At the SevenNet-l3i5 (machine-learned potential) level, the silver copper mercury iodide AgCuHgI<sub>4</sub> (P222, no. 16) (+2.4% biaxial strain in the (100) plane, other dimensions held) shows a strain-induced change in total energy of 3.626 meV/atom and an avg. in-plane stress (+ = tension) of 0.617 GPa.

At the DFT-HSE06 level, the sodium magnesium telluride Na<sub>2</sub>MgTe<sub>2</sub> (P-3m1, no. 164) shows a computed smallest direct band-gap energy E<sub>g</sub>,dir of 2.37 eV.

In the lab, MoS2 (P63/mmc) shows a volume of 17.73 Å³/atom (diffraction). According to r2SCAN+D4, 2H-MoS<sub>2</sub> (P6<sub>3</sub>/mmc, no. 194) has a volume of 18.2 Å3/atom.

In experiments on unstrained BAs (zincblende, F-43m), the band gap is 1.83 eV (single crystal, UV-Vis transmission). At the GW (G0W0 from PBE) level, cubic BAs (F-43m, no. 216) (-1.5% biaxial strain in the (001) plane) shows a computed electronic band gap of 1.49 eV.

At the DFT (LDA) level, Pd2PtNi12 (C2/m) shows a density of electronic states g(E) within roughly 0.4 eV on either side of the Fermi level of 1.637 states/eV per atom, a spin polarization around the Fermi energy of -59.45 % and a largest single-site spin moment (m<sub>max</sub>) of 0.705 Bohr magnetons.

At the DFT-PBEsol level, intermetallic LiPtGa<sub>2</sub> (Fm-3m, no. 225) shows a bulk modulus K of 119 GPa.

At the DFT-PBE level, beta-AlCo (+2.25% uniaxial strain along [110]) shows a volume of 11.6 Å3/atom.

At the r2SCAN+rVV10 level, TaSiC<sub>2</sub> (P3m1, no. 156) shows a volume of 10.9 Å3/atom.

At the DFT-PBEsol level, BaCaHf2O6 (Pmm2) (remark: doubtful) shows a hole conductivity effective mass (directional harmonic mean) of 1.296 m_e.

At the DFT-r2SCAN level, intermetallic Y<sub>3</sub>NiGa (C2/m, no. 12) shows a volume of 24.3 Å3/atom.

At the DFT-r2SCAN level, TaWCu2 (Fm-3m) shows a volume of 14.2 Å3/atom.

At the r2SCAN+U level, the strontium uranium oxide Sr<sub>2</sub>U<sub>2</sub>O<sub>7</sub> (Pm, no. 6) shows a formation energy of -3.50 eV/atom.

According to a fit to the RPA's screening (on r2SCAN's bands), β-Ca<sub>3</sub>N<sub>2</sub> has a reciprocal screening length of 1.27 Å⁻¹.

According to r2SCAN+rVV10, LiYSe2 (R-3m) has a computed Kane energy parameter of the lowest vertical band-to-band transition of 2.31 eV.

At the TPSS level, Nb (-3% uniaxial strain along [110]) shows a density of electronic states g(E) within roughly 0.2 eV on either side of the Fermi level of 1.489 states/eV per atom and a mean magnitude of the group velocity on the Fermi surface of 5.608 10⁵ m/s.

At the MACE-MPA-0 (machine-learned potential) level, intermetallic NiRuCu<sub>2</sub> (I4/mmm, no. 139) shows a formation energy of 0.26 eV/atom.

As measured, SnO (P4/nmm) has a formation enthalpy of -280.7 kJ/mol (298 K). At the HSE06+D3 level, alpha-SnO (P4/nmm) shows a formation energy of -1.29 eV/atom.

At the DFT-r2SCAN level, Ni3In3Ga4 (Im-3m) shows a crystallographic density D<sub>x</sub> of 7.99 g/cc, an energy relative to the most stable decomposition products of 78 meV/atom, an atomization energy per atom of 3.48 eV/atom and an electronic density of states at the Fermi level N(E<sub>F</sub>) of 0.25 per eV per atom.

At the DFT-PBE level, Ca2BeWN4 (I-4) shows a computed electronic band gap of 2.85 eV.

According to r2SCAN+rVV10, ordered Na<sub>0.5</sub>Li<sub>0.5</sub>N<sub>3</sub> (C2/m, no. 12) has a volume of 12.0 Å3/atom.

At the DFT-r2SCAN level, Al<sub>5</sub>B<sub>2</sub>P<sub>7</sub> (R3m, no. 160) shows a formation energy of -0.44 eV/atom.

According to r2SCAN+rVV10, the (10-12) 2H-CdI<sub>2</sub> surface (P-3m1, no. 164) has a γ<sub>surf</sub> of 0.23 J m-2.

According to DFT-HSE06, the bismuth zinc palladium oxide Bi<sub>2</sub>ZnPdO<sub>6</sub> (C2/c, no. 15) has a computed electronic band gap of 1.79 eV.

According to r2SCAN+rVV10, BiLaOS<sub>2</sub> (P4/nmm, no. 129) has a crystallographic density D<sub>x</sub> of 6.26 g/cc, an energy relative to the most stable decomposition products of -5 meV/atom and an atomization energy per atom of 5.14 eV/atom.